According to r²SCAN, SnNi2Zr2 [P42/mnm, No. 136] has a Zr 4d partial density of states at the Fermi level per eV per Zr atom of 0.73, a Ni 3d partial density of states at the Fermi level per eV per Ni atom of 0.32, a Sn 5s partial density of states at the Fermi level per eV per Sn atom of 0.023 and a Sn 5p partial density of states at the Fermi level per eV per Sn atom of 0.19.
At the HSE level, interstitial H in RbSbS2 [P-1] shows an E(+/-) - E_VBM of 1.69 eV and an E_CBM - E(+/-) of 1.00 eV.
According to r²SCAN, Zn5CoTi6 [Immm, No. 71] has a D(EF) of 0.42 per eV per atom.
According to SevenNet-0 (machine-learned potential), CaGeSeO6 [P312, No. 149] has a frequency of the lowest Γ-point optical mode (negative values denote imaginary frequencies) of 170.3 cm-1.
According to r2SCAN+rVV10, Pu2MgRb2S6 [C2/m, No. 12] has a 4p orbital population per Rb atom (occupied states) of 6.0, a DOS-weighted average of E − E_VBM over occupied Rb 4p states of -10.52 eV, a 6d orbital population per Pu atom (occupied states) of 2.4, a 5f orbital population per Pu atom (occupied states) of 5.0, a DOS-weighted average of E − E_VBM over occupied Pu 5f states of -1.31 eV and a 3p orbital population per S atom (occupied states) of 4.7.
According to r2SCAN+rVV10, CuAu2GeTe4 [I-4] has a closest Cu–Te contact distance of 2.53 angstrom, a closest Ge–Te contact distance of 2.64 angstrom and a closest Au–Te contact distance of 2.69 angstrom.
According to r²SCAN, Ir2MgBa3O9 [P-3m1, No. 164] has an average Bader charge of Ba of 1.59 e, an average Bader charge of Mg of 1.78 e, an average Bader charge of Ir of 2.00 e and an average Bader charge of O of -1.17 e.
At the r2SCAN+rVV10 level, YZr3Co6Al2 [R3m] shows a density of states within about 0.4 eV of the Fermi energy of 0.975 states/eV per atom and an E_mix (ref. Zr2Co3Al and Y2Co3Al, both R-3m) of 20.07 meV atom⁻¹.
At the r²SCAN level, Cu2EuBaSe2F2 [P4mm, No. 99] shows a magnetization of 0.54 T.
At the r²SCAN level, InV2TaC2 [P63/mmc, No. 194] shows a ΔEf of -0.54 eV per atom.
According to r2SCAN+rVV10, NpSb [P4/mmm, No. 123] has a volume per atom of 27.5 Å3/atom. Measurements on NpSb (Fm-3m) find a volume of 30.58 Å³/atom (diffraction).
According to r²SCAN, wurtzite ZnTe (+3% biaxial strain in the (11-20) plane, other dimensions held) has a frequency of the lowest Γ-point optical mode (negative values denote imaginary frequencies) of 45.81 cm-1.
According to r2SCAN+rVV10, Rh(001)/rhombohedral trifluoride-type AlF3(11−20) (remark: this method failed a lab check: a work of adhesion's change between two substrates) has an interfacial cleavage energy of 0.49 J/m2, a work of adhesion (limited to the metal's work of cohesion) of 0.49 J/m2 and a Young contact angle θY of 147 degrees.
At the r2SCAN+rVV10 shifted to the HSE06 gap level, FrK4I5 [Immm] shows a refractive index in the long-wavelength limit of 1.72, a clamped-ion dielectric permittivity ε(∞) of 2.97, a refractive index at 589 nm of 1.76, a long-wavelength birefringence of 0.005, an optical anisotropy Δn (589 nm) of 0.006 and an Abbe number (νd) of 27.
At the r2SCAN with HSE06 band edges level, B_Si in 8H-SiC [P63mc, No. 186] (site 2b at 1/3 2/3 0.75, in the growth that favours it most) (remark: further charges may be stable) shows an energy of formation for net charge -1 with the electron chemical potential at the VBM of 2.96 eV.
At the r²SCAN level, GaNiTm [Pnma, No. 62] shows a closest Ni–Ga contact distance of 2.46 angstrom and a closest Tm–Ni contact distance of 2.78 angstrom.
According to PBE0, La on Zr's site next to Y on Zr's site in HfZrO4 [Pc] (an ordered alloy) (remark: the host may rearrange around La_Zr–Y_Zr(+2); the host may rearrange around La_Zr–Y_Zr(+1)) has an E(2+/+) - E_VBM of 0.83 eV.
At the r2SCAN+U level, NiKP3O9 [R3, No. 146] (at 300 K) shows a lattice contribution to the thermal conductivity along a within one grain of size 100 nm of 1.9 W/(m·K), a b-axis κph within one 100 nm crystallite of 1.9 W/(m·K) and an intragranular κ_lat along the c axis (grain size 100 nm) of 3.7 W/(m·K).
According to r²SCAN, GaPdRhHf [I-4m2, No. 119] has a bulk elastic modulus of 188 GPa.
According to r²SCAN, Pt6FeY [P4/mmm, No. 123] has a logarithmic derivative of the magnetic moment with respect to volume of 0.51 and a bulk modulus of elasticity of 211 GPa.
At the r²SCAN level, AlZr3C [Cmcm, No. 63] shows a SC gap of 0.076 meV, a London magnetic penetration depth of 62 nm, a superconducting coherence length of 760 nm, a phonon-enhanced Sommerfeld coefficient of 11 mJ/(K² mol of formula units), a N(EF) for both spins of 0.64 per eV per atom and a plasma energy ħω_p of 3.8 eV.
At the r²SCAN level, Pt12Ni3V [P4/mmm, No. 123] shows a V 3d partial density of states at the Fermi level per eV per V atom of 1.33, a Ni 3d partial density of states at the Fermi level per eV per Ni atom of 1.58 and a Pt 5d partial density of states at the Fermi level per eV per Pt atom of 0.95.
At the r²SCAN level, Ga4InPt3Sr2 [P-4m2, No. 115] (remark: metallic, and in good metals electrons carry most of the heat) shows a Pugh's ductility index (B/G) of 3.33, a compressional wave velocity of 3.73 km/s, a speed of sound (transverse waves) of 1.73 km/s, an average speed of sound of 1.95 km/s, a Debye temperature TD of 211 K and a minimum lattice thermal conductivity of 0.53 W/(m·K).
At the r²SCAN level, AgCuGaF6 [C2/c] (at 300 K) shows a median mean free path of heat-carrying phonons of 4.4 nm, a median velocity of the phonons responsible for heat conduction of 1.6 km/s and a median τ of heat-carrying phonons of 2.9 ps.
At the r²SCAN level, PdIr2V2 [P4/mbm, No. 127] shows a maximum ρλ over the transport axes of 19.7 ×10⁻¹⁶ Ω m².
At the r²SCAN level, TiSc4N5 [I4/mmm, No. 139] shows an elastic shear modulus of 177 GPa, a Young's modulus of 422 GPa, a transverse contraction ratio of 0.19, a ρ of 4.52 g cm⁻³, a bulk modulus of elasticity of 226 GPa and an AU of 0.01.
According to vdW-DF-cx, fcc Co has a magnetic moment per atom of 1.60 μB/atom. Measurements on it find a saturation moment per atom of 1.7 μB (close-packed cubic).
At the r²SCAN level, Sc3Pd2PtIn3 [P-62m] shows a plasma frequency ωp of 3.41 eV, a root mean square (RMS) electron velocity on the Fermi surface of 3.07 ×10⁵ m/s, a ρλ of 15.5 ×10⁻¹⁶ Ω m², a plasma frequency along the direction where it is lowest of 2.95 eV, a maximum plasma frequency of 4.19 eV and a resistivity scaling figure of merit ρλ for the best axis of 10.2 ×10⁻¹⁶ Ω m².
At the r2SCAN+rVV10 level, AlCuP2S6 [R3, No. 146] shows a 3d orbital population per Cu atom (occupied states) of 9.7, a DOS-weighted average of E − E_VBM over occupied Cu 3d states of -1.30 eV, a 3p orbital population per Al atom (occupied states) of 1.7, a 3p orbital population per P atom (occupied states) of 2.9, a 3p orbital population per S atom (occupied states) of 4.5 and a DOS-weighted average of E − E_VBM over occupied S 3p states of -2.97 eV.
At the r²SCAN level, IrNi5Cr2 [Pbam, No. 55] shows a volume per atom of 11.5 Å3/atom.
According to r²SCAN, KB2NbO6 [R-3, No. 148] has a volume per atom of 12.5 Å3/atom.
At the r²SCAN level, the (001) surface of Ca2Fe7O11 [C2/m] (ending in half a plane of O over Fe and O, from the bulk band edges) shows a CBM depth below vacuum of 4.24 eV.